composition & method & volume of the unit cell [Å³] \\
\hline
LiH6C4O6Cl (P-1, 36 atoms per cell, 110 K, diffraction) & experiment & 371 \\
NaBrO3 (P213, Z = 4, 301 K, unirradiated, X-ray symmetric focusing camera) & experiment & 302 \\
In2CuO4 (I4/mmm, 14 atoms per cell, diffraction) & experiment & 189 \\
Cs3CoCl5 (I4/mcm, Z = 4, single crystal, X-ray diffraction) & experiment & 1240 \\
LaMg2Ni (Cmcm, Z = 4, diffraction) & experiment & 364 \\
H7C4NO3 (Pc, 30 atoms per cell, 120 K, diffraction) & experiment & 277 \\
LuPO4 (I41/amd, Z = 4, diffraction) & experiment & 275 \\
HgCr2S4 (normal cubic spinel, Fd-3m, 56 atoms per cell, 300 K, powder XRD) & experiment & 1080 \\
LaSb (NaCl type, Fm-3m, Z = 4) & experiment & 272 \\
Ni2U (MgZn2 type (C14), P63/mmc, 12 atoms per cell) & experiment & 176 \\
BaCo2P2 (I4/mmm, Z = 2) & experiment & 179 \\
LaOCl (PbFCl type, P4/nmm, Z = 2) & experiment & 116 \\
YbFe2Ge2 (I4/mmm, Z = 2, powder XRD) & experiment & 162 \\